When tetragonal CaNi2As2 [P4/nmm] (under biaxial strain of -3% in the (001) plane) is calculated with PET-OMAD-S (machine-learned potential), the V/N is 15.6 Å³/atom.
We ran r2SCAN+rVV10 on rhombohedral La8GeTe4S3 [R-3m] and found that its 450 nm reflectance is 26 %, its 550 nm reflectance is 22 %, its 633 nm reflectance is 20 % and its 650 nm reflectance is 22 %.
When monoclinic La4PdO7 [C2/m] (-4.5% uniaxial deformation along [100]) is calculated with r2SCAN meta-GGA, the a-axis lattice constant is 12.80 Å, the unit-cell edge length b is 4.127 Å, the cell parameter along the c axis is 9.320 Å, the theoretical density is 6.983 g/cm3, the average nearest-neighbor distance ⟨d_NN⟩ is 2.238 Å and the shortest O–X distance (X in the first shell) is 2.003 Å. Experiment gives La4PdO7 (C2/m) a = 13.469, b = 4.026, c = 9.448 Å (diffraction, on the paper's own axes).
We ran r2SCAN+SOC on electron carriers in cubic CsYbBr3 [Pm-3m] (remark: The undoped crystal's own electrons and holes change the coefficient by 10 μV/K or more up to 10¹⁹ per cm³ at 600 K and up to 10¹⁹ at 900 K, and the second set's often at heavier doping and lower temperature too. Those values hang on the gap, and on giving electrons and holes the same relaxation time. r2SCAN usually makes a gap too narrow. HSE06 gives these bands a gap of 2.36 eV) and found that its S at carrier concentration 1e+18 cm⁻³ and T = 900 K is -253 uV/K, its S at carrier concentration 1e+19 cm⁻³ and T = 900 K is -247 uV/K, its S at carrier concentration 1e+20 cm⁻³ and T = 900 K is -198 uV/K and its S at carrier concentration 1e+21 cm⁻³ and T = 900 K is -118 uV/K.
When Na3Ca2TaO6 [Fddd] is calculated with r2SCAN meta-GGA, the ΔE_f is -2.77 eV atom⁻¹.
We ran r2SCAN+rVV10 on monoclinic K2Al2Sb3 [P21/c] and found that its m_h* along b is 0.22 m_e and its hole effective mass along [100] is 0.90 m_e.
When a fluorine-on-sulfur substitution (F(S)) in trigonal ordered W0.5Mo0.5S2 [P-3m1] (Wyckoff position 2d (1/3, 2/3, 0.31), most favorable growth conditions for the defect) is calculated with r2SCAN+rVV10 with HSE06 band edges, the formation energy at the VBM for charge state 0 is 1.41 eV and the formation energy at the VBM for charge state -1 is 2.67 eV.
When trigonal BaLaY3Si3O13 [P-3] is calculated with HSE06 hybrid DFT, the calculated band gap is 6.09 eV.
We ran r2SCAN+rVV10 on orthorhombic SrCaMgSbAs [Cmc21] (T = 300 K) and found that its frequency at which the normalised accumulated lattice thermal conductivity for 100 nm crystallites reaches 50% is 55 cm-1 and its frequency at which the normalised accumulated lattice thermal conductivity for 100 nm crystallites reaches 90% is 131 cm-1.
When monoclinic Lu2Mn2Si2C [C2/m] is calculated with r2SCAN meta-GGA, the theoretical density is 8.10 g/cm3, the formation energy ΔE_cp relative to the most competing phases is -35 meV atom⁻¹, the cohesive energy per atom is 5.22 eV atom⁻¹ and the density of states at the Fermi level is 0.43 per eV per atom.
We ran r2SCAN+rVV10 on Fm-3m LiCl(100) on F-43m ZnS(100) and found that its work of separation is 0.304 J/m^2, its smallest cross-interface atomic separation is 2.50 Å and its interfacial dipole is -1.15 eV.
When monoclinic CaMnB2O5 [P21/c] is calculated with r2SCAN+U, the elastic constant C44 is 29.5 GPa, the elastic constant C55 is 62.3 GPa, the elastic constant C66 is 42.6 GPa, the elastic constant C15 is 18.5 GPa, the elastic constant C25 is 5.9 GPa and the elastic constant C35 is 22.3 GPa.
We ran r2SCAN meta-GGA on monoclinic Ca4RhPd [C2/c] and found that its elastic constant C44 is 15.5 GPa, its elastic constant C55 is 16.4 GPa, its elastic constant C66 is 6.6 GPa, its elastic constant C15 is 5.8 GPa, its elastic constant C25 is 3.9 GPa and its elastic constant C35 is 0.5 GPa.
When KCuNpS3 [Cmcm] is calculated with r2SCAN meta-GGA (remark: without LO-TO splitting), the highest phonon wavenumber at q = 0 (without LO–TO splitting) is 321 cm-1.
When a fluorine-on-sulfur substitution (F(S)) in trigonal molybdenum sulfoselenide (MoSeS) [P-3m1] is calculated with HSE06 hybrid DFT, the charge-state transition level (+/0) referenced to the VBM is 0.48 eV and the charge-state transition level (+/0) under the CBM is 0.79 eV.
When a random mixed crystal of FexY1−xPd3 (x = 0.5) [Pm-3m] is calculated with r2SCAN meta-GGA, the mean nearest-neighbour Fe–Pd distance is 2.77 Å and the mean nearest-neighbour Y–Pd distance is 2.87 Å.
We ran r2SCANh on tetragonal CaHgSi2P4 [I-4] and found that its V/N is 22.1 Å³/atom.
We ran r2SCAN meta-GGA on zinc-blende BP [F-43m] (remark: signs depend on the cell's orientation) and found that its Pockels tensor component r41 is 0.37 pm/V.
When Cu2Mn3O8 [C2] is calculated with r2SCAN+U, the nearest-neighbour Mn–O distance is 1.84 Å and the nearest-neighbour Cu–O distance is 1.93 Å.
We ran r2SCAN meta-GGA on monoclinic Cs6Ti2O7 [P21/c] and found that its V/N is 24.2 Å³/atom.
When tetragonal FrRbAu4P2 [I-4m2] is calculated with r2SCAN+rVV10 shifted to the HSE06 gap, the refractive index n (λ → ∞) is 2.92, the optical dielectric constant is 8.54, the 589 nm refractive index is 4.00, the double refraction at long wavelengths is 0.462, the birefringence at 589 nm is 1.445 and the direct absorption onset at α = 1 μm⁻¹ is 1.58 eV.
We ran HSE06 hybrid DFT on InPa(BO3)2 [C2/c] and found that its calculated smallest direct band-gap energy E_g,dir is 3.03 eV, its calculated SOC-corrected band gap is 2.87 eV and its calculated E_g^dir (with SOC) is 2.88 eV.
When calcium ferrite-type NaTi2O4 is calculated with r2SCAN meta-GGA, the signed spin polarisation of the current (majority +, minority −) is 100 %, the smallest unscreened plasma frequency for any polarisation direction is 0.64 eV, the ħω_p (largest principal component) is 2.62 eV, the resistivity scaling figure of merit ρ_0 × λ is 39.8 10⁻¹⁶ Ω m², the minimum ρλ over the transport axes is 17.1 10⁻¹⁶ Ω m² and the worst-axis ρλ product is 123.4 10⁻¹⁶ Ω m².
We ran r2SCAN+rVV10 shifted to the HSE06 gap on tetragonal Ba8As4OF2 [I4/mmm] and found that its refractive index at 589 nm (E ⊥ c) is 2.96 and its c-axis refractive index at 589 nm is 2.97.
We ran AK13 on BeZn2S3 [P3m1] and found that its direction-averaged hole mass m_h (harmonic mean) is 0.598 m_e.
When cubic Hf3Pt3As4 [I-43d] is calculated with r2SCAN meta-GGA, the elastic constant C11 is 241 GPa, the elastic constant C12 is 119 GPa and the elastic constant C44 is 33.2 GPa.
When trigonal Cu6Hf2TaAs6 [P-31m] (under biaxial strain of +3% in the (11-20) plane, other dimensions fixed) is calculated with r2SCAN meta-GGA, the average nearest-neighbor distance ⟨d_NN⟩ is 2.503 Å, the shortest As–X distance (X in the first shell) is 2.441 Å and the longest As–X distance (X = first-shell neighbor) is 2.792 Å.
When P-doped SiO2 glass (21 cation % P) is calculated with r2SCAN+rVV10 (remark: a learned potential made the glass), the density (d) is 2.370 g/cm3, the Young's modulus is 67.813 GPa, the mean coordination of the cations is 4.016, the mean bond length is 1.606 Å and the formation energy relative to the pure elements is -2.806 eV atom⁻¹.
We ran r2SCAN+U+rVV10 shifted to the HSE06 gap on monoclinic KPbMnBr5 [C2/c] and found that its index of refraction at 589 nm along a principal axis tilted 33° from a is 1.93, its n (E ∥ b, λ = 589 nm) is 1.96 and its n (λ = 589 nm, E at 10° to c) is 1.97.
We ran r2SCAN meta-GGA on tetragonal BaCuIn6 [P4/mmm] and found that its K_0 is 48 GPa.
We ran vdW-DF2 on tetragonal LaAu2Si2 [I4/mmm] and found that its density of states within about 0.2 eV of the Fermi energy is 0.343 states/eV per atom.
We ran r2SCAN+rVV10 on CsSrBr2Cl [P4/mmm] and found that its nearest-neighbour Sr–Cl distance is 2.80 Å, its nearest-neighbour Sr–Br distance is 2.97 Å and its nearest-neighbour Cs–Br distance is 4.08 Å.